Computed values

## rhombohedral AlLaO3 (R-3c, rhombohedral)
optB86b-vdW results
single-crystal elastic constant C33: 385 GPa
single-crystal elastic constant C44: 114 GPa
single-crystal elastic constant C66: 91.6 GPa
measured: C33 411 GPa (Brillouin scattering and ultrasound), C44 121 GPa (Brillouin scattering and ultrasound), C66 93 GPa (Brillouin scattering and ultrasound)

## η′-Sn5Cu6
vdW-DF3-opt2 results
single-crystal elastic constant C33: 130 GPa
single-crystal elastic constant C44: 30.4 GPa
single-crystal elastic constant C66: 36.3 GPa

## rhombohedral AlInO3 (R3m, rhombohedral)
PBEsol results
single-crystal elastic constant C33: 323.1 GPa
single-crystal elastic constant C44: 104.8 GPa
Voigt-Reuss-Hill Poisson ratio ν_VRH: 0.305
isotropic aggregate VP: 7.380 km s⁻¹
polycrystalline shear wave velocity: 3.910 km s⁻¹
θD from elastic constants: 587.1 K

## tetragonal HgAuY4 (P4/mmm, tetragonal)
r2SCAN results
single-crystal elastic constant C33: 75.91 GPa
single-crystal elastic constant C44: 35.07 GPa
Voigt-Reuss-Hill Poisson ratio ν_VRH: 0.305
isotropic aggregate VP: 3.517 km s⁻¹
polycrystalline shear wave velocity: 1.864 km s⁻¹
θD from elastic constants: 204.8 K

## KTP-type RbTiO5P
optB88-vdW results
single-crystal elastic constant C33: 161 GPa
single-crystal elastic constant C44: 53.3 GPa
single-crystal elastic constant C66: 44.6 GPa

## orthorhombic AlO2H (Pmn2_1, orthorhombic)
r2SCAN+rVV10 results
single-crystal elastic constant C33: 375 GPa
single-crystal elastic constant C44: 179 GPa
single-crystal elastic constant C66: 135 GPa

## rock-salt CaTe (Fm-3m)
r2SCAN+D4 results
single-crystal elastic constant C33: 94.5 GPa
single-crystal elastic constant C44: 20.9 GPa
single-crystal elastic constant C66: 20.9 GPa

## trigonal SnMo3S6Se2 (P3m1, trigonal)
rVV10 results
single-crystal elastic constant C33: 54.52 GPa
single-crystal elastic constant C44: 2.76 GPa
Voigt-Reuss-Hill Poisson ratio ν_VRH: 0.327

## trigonal AlHgCsCl6 (P312, trigonal)
HSE06 results
single-crystal elastic constant C33: 18.99 GPa
single-crystal elastic constant C44: 5.69 GPa
Voigt-Reuss-Hill Poisson ratio ν_VRH: 0.359
isotropic aggregate VP: 2.738 km s⁻¹
polycrystalline shear wave velocity: 1.285 km s⁻¹
θD from elastic constants: 134.8 K

## rhombohedral As2STe2 (R-3m, rhombohedral)
rev-vdW-DF2 results
single-crystal elastic constant C33: 38.04 GPa
single-crystal elastic constant C44: 17.74 GPa
Voigt-Reuss-Hill Poisson ratio ν_VRH: 0.232

## tetragonal ordered BeMg0.5Cd0.5Se2 (I-4, tetragonal)
PBEsol results
single-crystal elastic constant C33: 75.34 GPa
single-crystal elastic constant C44: 38.07 GPa
Voigt-Reuss-Hill Poisson ratio ν_VRH: 0.305
isotropic aggregate VP: 4.673 km s⁻¹
polycrystalline shear wave velocity: 2.475 km s⁻¹
θD from elastic constants: 297.1 K

## CdI2-type CoBr2
MS2 results
single-crystal elastic constant C33: 6.6 GPa
single-crystal elastic constant C44: 1.7 GPa
single-crystal elastic constant C66: 21.1 GPa

## tetragonal AlTiSc2O (P4/mmm, tetragonal)
HSE06 results
single-crystal elastic constant C33: 264.3 GPa
single-crystal elastic constant C44: 77.88 GPa
Voigt-Reuss-Hill Poisson ratio ν_VRH: 0.249
isotropic aggregate VP: 7.612 km s⁻¹
polycrystalline shear wave velocity: 4.401 km s⁻¹
θD from elastic constants: 581.5 K

## alpha-Sb2Te3
HSE06+D3 results
single-crystal elastic constant C33: 57.5 GPa
single-crystal elastic constant C44: 40.5 GPa
single-crystal elastic constant C66: 36.7 GPa

## CaBi2ZrO6 (R3)
LDA results
single-crystal elastic constant C33: 117.3 GPa
single-crystal elastic constant C44: 41.68 GPa
Voigt-Reuss-Hill Poisson ratio ν_VRH: 0.346
isotropic aggregate VP: 4.562 km s⁻¹
polycrystalline shear wave velocity: 2.212 km s⁻¹
θD from elastic constants: 303.4 K

## tetragonal ordered Sr2Zn0.5Cd0.5Sn2OS6 (P-4, tetragonal), same cell size and shape as Sr4ZnCdGe4O2S12
PBEsol results
single-crystal elastic constant C33: 102.6 GPa
single-crystal elastic constant C44: 15.54 GPa
Voigt-Reuss-Hill Poisson ratio ν_VRH: 0.355
isotropic aggregate VP: 4.491 km s⁻¹
polycrystalline shear wave velocity: 2.127 km s⁻¹
θD from elastic constants: 250.6 K

## LaCu2Zn2B (P4/mmm)
PBEsol results
single-crystal elastic constant C33: 173.7 GPa
single-crystal elastic constant C44: 60.16 GPa
direction-averaged ωp: 3.838 eV
ab-plane unscreened plasma frequency: 4.237 eV
ρ × λ (directional average): 14.40 10⁻¹⁶ Ω m²
in-plane ρλ product: 12.12 10⁻¹⁶ Ω m²

## Ir5Ag (P4/mmm), on the lattice of Ir5Cu
optPBE-vdW results
single-crystal elastic constant C33: 499.8 GPa
single-crystal elastic constant C44: 202.6 GPa
Voigt-Reuss-Hill Poisson ratio ν_VRH: 0.289
isotropic aggregate VP: 5.326 km s⁻¹
polycrystalline shear wave velocity: 2.900 km s⁻¹
θD from elastic constants: 396.1 K

## cubic Laves phase Al2Ca
PBE results
single-crystal elastic constant C33: 111 GPa
single-crystal elastic constant C44: 40.1 GPa
single-crystal elastic constant C66: 40.1 GPa

## tetragonal Ga2La4O (I4/mmm, tetragonal)
HSE06 results
single-crystal elastic constant C33: 81.42 GPa
single-crystal elastic constant C44: 19.43 GPa
Voigt-Reuss-Hill Poisson ratio ν_VRH: 0.291
isotropic aggregate VP: 4.032 km s⁻¹
polycrystalline shear wave velocity: 2.190 km s⁻¹
θD from elastic constants: 239.8 K

## hexagonal ordered Hf0.5Zr0.5Sb0.5P0.5 (P-6m2, hexagonal)
PBEsol results
single-crystal elastic constant C33: 210.8 GPa
single-crystal elastic constant C44: 123.8 GPa
Voigt-Reuss-Hill Poisson ratio ν_VRH: 0.258
isotropic aggregate VP: 5.122 km s⁻¹
polycrystalline shear wave velocity: 2.925 km s⁻¹
θD from elastic constants: 354.7 K

## half-Heusler BiPdEr
PBE0 results
single-crystal elastic constant C33: 142 GPa
single-crystal elastic constant C44: 48.9 GPa
single-crystal elastic constant C66: 48.9 GPa

## antifluorite Be2B (Fm-3m)
revTPSS results
single-crystal elastic constant C33: 264 GPa
single-crystal elastic constant C44: 134 GPa
single-crystal elastic constant C66: 134 GPa

## cubic TlCl (Pm-3m, cubic)
LDA results
single-crystal elastic constant C33: 55.1 GPa
single-crystal elastic constant C44: 14.6 GPa
single-crystal elastic constant C66: 14.6 GPa
measured: C44 7.6 GPa (single crystal)